{"compound": "wurtzite ZnTe", "space_group": "P63mc", "method": "r²SCAN+rVV10", "vibrational contribution to the entropy at 50 K [J/(mol K)]": 13.2, "vibrational contribution to the entropy at 100 K [J/(mol K)]": 33.2, "vibrational contribution to the entropy at 200 K [J/(mol K)]": 62.4, "vibrational contribution to the entropy at 298 K [J/(mol K)]": 81.4, "vibrational contribution to the entropy at 600 K [J/(mol K)]": 115.4, "vibrational contribution to the entropy at 1000 K [J/(mol K)]": 140.8, "observed": "ZnTe (F-43m): standard entropy 79.496 J/(mol K)"}
{"compound": "ScNaCl4", "space_group": "Pbcn", "method": "r²SCAN+rVV10", "constant-volume heat capacity (Cv, 50 K) [J/(mol K)]": 46.2, "constant-volume heat capacity (Cv, 100 K) [J/(mol K)]": 93.0, "constant-volume heat capacity (Cv, 200 K) [J/(mol K)]": 129.0, "constant-volume heat capacity (Cv, 298 K) [J/(mol K)]": 139.2, "constant-volume heat capacity (Cv, 600 K) [J/(mol K)]": 147.0, "constant-volume heat capacity (Cv, 1000 K) [J/(mol K)]": 148.8}
{"compound": "AlNi4", "space_group": "Imma", "method": "DFT (r2SCAN)", "energy above the ground-state hull [meV atom⁻¹]": 83, "crystal binding energy relative to isolated atoms [eV atom⁻¹]": 4.70, "DOS at the Fermi level [per eV per atom]": 0.62, "γ_band [mJ/(mol K²)]": 7.30, "theoretical density [g/cm^3]": 7.89}
{"compound": "LuRuSn", "space_group": "P4/nmm", "method": "PBEsol+DMFT", "linear specific heat coefficient γ [mJ/(mol K²)]": 4.815}
{"compound": "AuMg2Ca", "space_group": "Cmcm", "method": "DFT (r2SCAN)", "vibrational contribution to the entropy at 50 K [J/(mol K)]": 18.4, "vibrational contribution to the entropy at 100 K [J/(mol K)]": 53.2, "vibrational contribution to the entropy at 200 K [J/(mol K)]": 108.0, "vibrational contribution to the entropy at 298 K [J/(mol K)]": 144.8, "vibrational contribution to the entropy at 600 K [J/(mol K)]": 212.8, "vibrational contribution to the entropy at 1000 K [J/(mol K)]": 263.2}
{"compound": "CuNiSc2C", "space_group": "P4/mmm", "method": "DFT (r2SCAN)", "energy above the ground-state hull [meV atom⁻¹]": 106, "crystal binding energy relative to isolated atoms [eV atom⁻¹]": 5.22, "DOS at the Fermi level [per eV per atom]": 0.61, "γ_band [mJ/(mol K²)]": 7.20, "theoretical density [g/cm^3]": 5.05}
{"compound": "Sc2Se3", "space_group": "R-3c", "method": "DFT (r2SCAN)", "minimum optical phonon frequency ω_min at the Γ point (imaginary modes negative) [cm-1]": 84.54, "average linear thermal expansion coefficient at 300 K [ppm/K]": 8.882, "mode-averaged Grüneisen parameter at T = 300 K": 1.192, "Cp at 300 K [J/(mol K)]": 119.05, "S(298.15 K) [J/(mol K)]": 171.80}
{"compound": "delafossite CoPdO2", "method": "PBEsol+DMFT", "linear specific heat coefficient γ [mJ/(mol K²)]": 1.444, "observed": "Sommerfeld coefficient 1.28 mJ/(mol K²)"}
{"compound": "TiCu6O8", "space_group": "I422", "system": "element: Ti", "method": "harmonic phonons (r²SCAN+U, with PBEsol+U's Born charges)", "ratio of upper to lower edge of the lowest phonon band gap (r2SCAN+U, 1 if no gap)": 1, "vibrational zero-point energy at the r2SCAN+U level [meV atom⁻¹]": 65.7, "r2SCAN+U vibrational entropy S_vib at 298 K [J/(mol K)]": 291, "phonon heat capacity at 298 K in the harmonic approximation (r2SCAN+U) [J/(mol K)]": 286, "phonon band centre of Ti (r2SCAN with a Hubbard U correction) [cm-1]": 219, "average force constant of titanium (r²SCAN+U) [N/m]": 156}
{"compound": "SiO2", "space_group": "C222", "method": "DFT (r2SCAN)", "vibrational contribution to the entropy at 50 K [J/(mol K)]": 4.5, "vibrational contribution to the entropy at 100 K [J/(mol K)]": 12.3, "vibrational contribution to the entropy at 200 K [J/(mol K)]": 29.1, "vibrational contribution to the entropy at 298 K [J/(mol K)]": 44.4, "vibrational contribution to the entropy at 600 K [J/(mol K)]": 82.2, "vibrational contribution to the entropy at 1000 K [J/(mol K)]": 115.8, "observed": "SiO2 (phase not stated): standard entropy 42 J/(mol K) (298 K, crystalline)"}
{"compound": "SnGa4Pd3Ba2", "space_group": "P-4m2", "method": "DFT (r2SCAN)", "energy above the ground-state hull [meV atom⁻¹]": 74, "crystal binding energy relative to isolated atoms [eV atom⁻¹]": 3.74, "DOS at the Fermi level [per eV per atom]": 0.55, "γ_band [mJ/(mol K²)]": 13.0, "theoretical density [g/cm^3]": 7.40, "formation energy with SOC [eV atom⁻¹]": -0.634}
{"compound": "Nb2Ta2CN2", "space_group": "Imm2", "method": "PBEsol+DMFT", "linear specific heat coefficient γ [mJ/(mol K²)]": 7.707}
{"compound": "Ti5C4", "space_group": "I4/m", "method": "PBEsol+DMFT", "linear specific heat coefficient γ [mJ/(mol K²)]": 6.201}
{"compound": "Ni3WV3Si5", "space_group": "R3m", "method": "PBEsol+DMFT", "linear specific heat coefficient γ [mJ/(mol K²)]": 40.66}
{"compound": "Fe4Al", "space_group": "I4/m", "method": "PBEsol+DMFT", "linear specific heat coefficient γ [mJ/(mol K²)]": 87.85}
{"compound": "AuPd", "space_group": "C2/m", "method": "DFT (r2SCAN)", "energy above the ground-state hull [meV atom⁻¹]": 20, "crystal binding energy relative to isolated atoms [eV atom⁻¹]": 3.85, "DOS at the Fermi level [per eV per atom]": 0.53, "γ_band [mJ/(mol K²)]": 2.52, "theoretical density [g/cm^3]": 15.56, "formation energy with SOC [eV atom⁻¹]": -0.101}
{"compound": "CaAuIn6", "space_group": "P4/mmm", "method": "DFT (r2SCAN)", "energy above the ground-state hull [meV atom⁻¹]": 52, "crystal binding energy relative to isolated atoms [eV atom⁻¹]": 2.78, "DOS at the Fermi level [per eV per atom]": 0.29, "γ_band [mJ/(mol K²)]": 5.44, "theoretical density [g/cm^3]": 7.31, "formation energy with SOC [eV atom⁻¹]": -0.297}
{"compound": "CaB6O10", "space_group": "P2_1/c", "method": "DFT (r2SCAN)", "constant-volume heat capacity (Cv, 50 K) [J/(mol K)]": 27, "constant-volume heat capacity (Cv, 100 K) [J/(mol K)]": 75, "constant-volume heat capacity (Cv, 200 K) [J/(mol K)]": 153, "constant-volume heat capacity (Cv, 298 K) [J/(mol K)]": 216, "constant-volume heat capacity (Cv, 600 K) [J/(mol K)]": 332, "constant-volume heat capacity (Cv, 1000 K) [J/(mol K)]": 382}
{"compound": "PuNi4Au", "space_group": "F-43m", "method": "DFT (r2SCAN)", "energy above the ground-state hull [meV atom⁻¹]": 8, "crystal binding energy relative to isolated atoms [eV atom⁻¹]": 4.48, "DOS at the Fermi level [per eV per atom]": 0.54, "γ_band [mJ/(mol K²)]": 7.62, "theoretical density [g/cm^3]": 13.38, "formation energy with SOC [eV atom⁻¹]": -0.297}
{"compound": "Ga2Ni6Gd3", "space_group": "Im-3m", "method": "a learned potential, harmonic, on a structure that the potential relaxed and DFT didn't", "first phononic band gap edge ratio from a machine-learned interatomic potential (upper/lower, 1 when there is no gap)": 1, "zero-point energy from a machine-learned potential [meV atom⁻¹]": 27.4, "vibrational contribution to the entropy at T = 298 K (ML potential) [J/(mol K)]": 394}
{"compound": "Au3Ag2Mg4", "space_group": "C2/m", "method": "DFT (r2SCAN)", "energy above the ground-state hull [meV atom⁻¹]": 54, "crystal binding energy relative to isolated atoms [eV atom⁻¹]": 2.95, "DOS at the Fermi level [per eV per atom]": 0.28, "γ_band [mJ/(mol K²)]": 5.85, "theoretical density [g/cm^3]": 9.49, "formation energy with SOC [eV atom⁻¹]": -0.418}
{"compound": "ZrTa2Ru2", "space_group": "Cmcm", "method": "DFT (r2SCAN)", "energy above the ground-state hull [meV atom⁻¹]": 92, "crystal binding energy relative to isolated atoms [eV atom⁻¹]": 7.25, "DOS at the Fermi level [per eV per atom]": 0.59, "γ_band [mJ/(mol K²)]": 7.00, "theoretical density [g/cm^3]": 12.94, "formation energy with SOC [eV atom⁻¹]": -0.414}
{"compound": "La3Sn7", "space_group": "Cmmm", "method": "DFT (r2SCAN)", "energy above the ground-state hull [meV atom⁻¹]": 1, "crystal binding energy relative to isolated atoms [eV atom⁻¹]": 4.13, "DOS at the Fermi level [per eV per atom]": 0.45, "γ_band [mJ/(mol K²)]": 10.6, "theoretical density [g/cm^3]": 7.18, "formation energy with SOC [eV atom⁻¹]": -0.669}
{"compound": "SnZn3Ba2Ge4", "space_group": "P-4m2", "method": "DFT (r2SCAN)", "energy above the ground-state hull [meV atom⁻¹]": 61, "crystal binding energy relative to isolated atoms [eV atom⁻¹]": 3.10, "DOS at the Fermi level [per eV per atom]": 0.20, "γ_band [mJ/(mol K²)]": 4.7, "theoretical density [g/cm^3]": 6.29, "formation energy with SOC [eV atom⁻¹]": -0.378}
{"compound": "CuTiO2", "space_group": "Pmma", "method": "PET-MAD, harmonic, on a structure that the potential relaxed and DFT didn't", "first phononic band gap edge ratio from a machine-learned interatomic potential (upper/lower, 1 when there is no gap)": 1, "zero-point energy from a machine-learned potential [meV atom⁻¹]": 59.4, "vibrational contribution to the entropy at T = 298 K (ML potential) [J/(mol K)]": 87.2}
{"compound": "Cu2YbCa2O4Br2", "space_group": "I4/mmm", "method": "r²SCAN+U+rVV10", "energy above the ground-state hull [meV atom⁻¹]": 79, "DOS at the Fermi level [per eV per atom]": 0.53, "γ_band [mJ/(mol K²)]": 13.8, "theoretical density [g/cm^3]": 5.81, "formation energy with SOC [eV atom⁻¹]": -2.223}
{"compound": "ordered Cd0.5Zn0.5S", "space_group": "Cm", "method": "DFT (r2SCAN)", "constant-volume heat capacity (Cv, 50 K) [J/(mol K)]": 14.8, "constant-volume heat capacity (Cv, 100 K) [J/(mol K)]": 28.0, "constant-volume heat capacity (Cv, 200 K) [J/(mol K)]": 41.4, "constant-volume heat capacity (Cv, 298 K) [J/(mol K)]": 45.8, "constant-volume heat capacity (Cv, 600 K) [J/(mol K)]": 48.8, "constant-volume heat capacity (Cv, 1000 K) [J/(mol K)]": 49.4}
{"compound": "ULi3N3", "space_group": "Pm-3m", "method": "r²SCAN, harmonic, at constant volume", "r2SCAN harmonic phonon heat capacity at 298 K [J/(mol K)]": 136.5}
{"compound": "CaAg5In", "space_group": "I-4m2", "method": "DFT (r2SCAN)", "energy above the ground-state hull [meV atom⁻¹]": 5, "crystal binding energy relative to isolated atoms [eV atom⁻¹]": 2.88, "DOS at the Fermi level [per eV per atom]": 0.41, "γ_band [mJ/(mol K²)]": 6.72, "theoretical density [g/cm^3]": 8.16}
{"compound": "KCuTe", "space_group": "P63/mmc", "method": "DFT (PBEsol)", "S(298.15 K) [J/(mol K)]": 129.30}
{"compound": "GaBeIr2", "space_group": "Fm-3m", "system": "element: Be", "method": "r²SCAN, harmonic", "ratio of the frequencies just above and just below the lowest phonon gap in r2SCAN (1 for a gapless spectrum)": 1.25, "zero-point energy (r2SCAN) [meV atom⁻¹]": 38.8, "r2SCAN vibrational entropy at 298 K [J/(mol K)]": 116.8, "centroid of the Be-projected phonon DOS calculated with r2SCAN [cm-1]": 345, "mean force constant of Be (r2SCAN) [N/m]": 64, "RMS displacement of Be along one axis at 0 K (r2SCAN) [angstrom]": 0.0744}
{"compound": "Ga3Ag3Mg2", "space_group": "Pmmm", "method": "DFT (r2SCAN)", "energy above the ground-state hull [meV atom⁻¹]": 41, "crystal binding energy relative to isolated atoms [eV atom⁻¹]": 2.65, "DOS at the Fermi level [per eV per atom]": 0.29, "γ_band [mJ/(mol K²)]": 5.60, "theoretical density [g/cm^3]": 6.95}